DFT results

In experiments on PtTe (R-3m), the band gap is 0 eV (a metal, no gap). TASK gives tetragonal PtTe (space group P4₂/m) (remark: doubtful: the gap is so narrow that the bands may be crossed or inverted) a calculated energy gap of 0.12 eV.
r2SCAN+rVV10 predicts that C6H5N3 (space group P21/m) has a density of states effective mass for electrons of 8.9 m_0, a conduction band effective density of states N_c at 300 K of 6.7e+20 cm^-3, a CB1–CB2 separation of 0.00 eV, an effective hole mass of 7.7 m_0, a DOS effective mass m*_DOS (holes) of 9.7 m_0 and an effective DOS N_v (T = 300 K) of 7.5e+20 cm^-3.
r2SCAN+rVV10 predicts that monoclinic Na₂UPuTe₄ (space group P2/m) has a Te 5s orbital occupancy per atom of 1.7, a centroid of the occupied Te 5s PDOS (E_F = 0) of -11.16 eV, a Te 5p orbital occupancy per atom of 4.6 and a centroid of the occupied Te 5p PDOS (E_F = 0) of -2.76 eV.
HSE06 with spin–orbit coupling gives orthorhombic perovskite BaZrS₃ an intrinsic S at 900 K of -767 μV/K.
r2SCAN meta-GGA predicts that orthorhombic Ho₆Cu₂In (space group Immm) (remark: 4f moments left out) has a magnetization M of 0.00 μ_B/atom.
TASK gives Bi replacing Si (Bi_Si) in tetragonal Na₂CdSiSe₄ (space group I4̄) (site fraction 1/4) a calculated largest E_g near the Fermi energy of 2.606 eV and a calculated E_LUMO − E_HOMO of 0.349 eV.
HSE06 with spin–orbit coupling predicts that hole-type charge carriers in kotoite-type Mg₃(BO₃)₂ has a (S²σ/τ)_max at T = 300 K of 19 ×10¹⁰ W/(m K² s), a (S²σ/τ)_max at T = 600 K of 33 ×10¹⁰ W/(m K² s) and a (S²σ/τ)_max at T = 900 K of 39 ×10¹⁰ W/(m K² s).
r2SCAN+U+rVV10 predicts that triclinic Tl₃MnCl₆ (space group P1̄) has an E_f of -1.23 eV/atom.
r2SCAN meta-GGA predicts that tetragonal TiNbVZn (space group P4mm) has a calculated energy gap of 0.00 eV.
HSE06 hybrid DFT predicts that Mg2Pd9Sn (space group I4mm) has a calculated energy gap of 0.00 eV.
r2SCAN+rVV10 predicts that Pb3EuI8 (space group R-3m) has a saturation magnetization of 0.16 T.
r2SCAN meta-GGA predicts that tetragonal Nb₂Co₂Au (space group P4/mbm) has a Nb 4d contribution to N(E_F) in states per eV per Nb atom of 0.73, a Co 3d contribution to N(E_F) in states per eV per Co atom of 0.47 and an Au 5d contribution to N(E_F) in states per eV per Au atom of 0.18.
r2SCAN meta-GGA predicts that CaLaAuIn (space group F-43m) has an ε_2^inter(0.5 eV) of 43, an ε_2^inter(0.75 eV) of 26, an ε_2^inter(1 eV) of 22, an ε_2^inter(1.25 eV) of 17, an ε_2^inter(1.5 eV) of 17 and an ε_2^inter(2 eV) of 19.
r2SCAN+rVV10 gives orthorhombic Cd(NH₂)I (space group Pmma) a volume per atom of 18.4 A^3/atom.
r2SCAN+rVV10 gives the triclinic SnV₄O₁₂ (102̄) surface (space group P1̄) a surface ionisation energy of 7.85 eV.
r2SCAN+rVV10 predicts that Mg2InSbTe2 (space group Pmn21) has a mass density of 4.41 g cm⁻³, an E_hull (compound itself excluded from the hull) of 35 meV/atom and a cohesive energy E_c of 3.06 eV/atom.
r2SCAN meta-GGA gives hexagonal Y₄GaN₃ (space group P6₃/mmc) an E_f of -1.58 eV/atom.
HSE06 hybrid DFT gives hexagonal Zn₂InGaO₅ (space group P6₃/mmc) a volume per atom of 11.8 A^3/atom.
HSE06 hybrid DFT predicts that neutral antisite P on the As sublattice (P_As) (site 2 of 6) in trigonal ordered GaP₀.₂₅As₀.₇₅ (space group P3m1) (pure-element reservoirs, 48-atom supercell) (remark: doubtful: it includes the strain energy of another functional's geometry) has an energy of formation of -0.12 eV.
In the lab, CuGaO2 (R-3m) shows a highest zone-centre phonon of 729 cm⁻¹ (rhombohedral delafossite, Raman spectroscopy). r2SCANh gives delafossite CuGaO₂ (space group R3̄m) (remark: without LO-TO splitting) a highest Γ-point phonon frequency of 740 cm^-1.
HSE06 with spin–orbit coupling gives hole-type charge carriers in orthorhombic Hf₃O₃N₂ (space group Cmc2₁) a thermopower at 900 K for a doping level of 1e+18 cm⁻³ of 800 μV/K, a thermopower at 900 K for a doping level of 1e+19 cm⁻³ of 602 μV/K, a thermopower at 900 K for a doping level of 1e+20 cm⁻³ of 404 μV/K and a thermopower at 900 K for a doping level of 1e+21 cm⁻³ of 206 μV/K.
r2SCAN meta-GGA gives cubic Y₄IrIn (space group F4̄3m) a number of electrons outside the atoms per formula unit of 0.09.
BEEF-vdW gives NaLuTe2 (space group P-3m1) an E_f of -1.25 eV/atom.
r2SCAN+rVV10 gives C14H16CuN4O5 (space group P-1) a magnetization M of 0.00 μ_B/atom.
r2SCAN meta-GGA gives YPtAs (space group P63/mmc) a mass density of 9.84 g cm⁻³, an E_hull (compound itself excluded from the hull) of -31 meV/atom, a cohesive energy E_c of 5.60 eV/atom and a DOS at the Fermi level of 0.23 per eV per atom.
r2SCAN meta-GGA predicts that trigonal Mg₂Y₃Ga (space group P3̄m1) has a bulk modulus of 52 GPa.
r2SCAN+U shifted to the HSE06 gap gives layered LiCoO₂ an index of refraction at 589 nm for light polarized perpendicular to the c-axis of 2.37 and a n_c(589 nm) of 2.14.
r2SCAN+rVV10 predicts that amorphous SiZrAlOx (Si:Zr:Al = 83:9:8) (remark: a learned potential made the glass; the cells have voids) has a high-frequency dielectric constant of 2.26 and a static dielectric constant (electronic + ionic) of 4.38.
r2SCAN meta-GGA gives orthorhombic Sr₂Pd₂ZnAl (space group Ibam) a volume per atom of 24.0 A^3/atom.
HSE06 with spin–orbit coupling gives n-type carriers in cubic perovskite LaGaO₃ a thermopower at 900 K for a doping level of 1e+18 cm⁻³ of -603 μV/K, a thermopower at 900 K for a doping level of 1e+19 cm⁻³ of -406 μV/K, a thermopower at 900 K for a doping level of 1e+20 cm⁻³ of -215 μV/K and a thermopower at 900 K for a doping level of 1e+21 cm⁻³ of -68 μV/K.
r2SCAN meta-GGA predicts that the baddeleyite-type NbON (100) surface (space group P2₁/c) (top layer O, then Nb, from the bulk band edges) has an E_vac − E_CBM of 5.20 eV.
r2SCAN+rVV10 gives orthorhombic RbSb (space group P2₁2₁2₁) a B/G of 2.46, a longitudinal wave velocity of 2.36 km/s, a transverse elastic wave velocity v_t of 1.21 km/s, an average acoustic velocity of 1.36 km/s, a T_Debye of 116 K and a lower limit of lattice thermal conductivity of 0.22 W/m-K.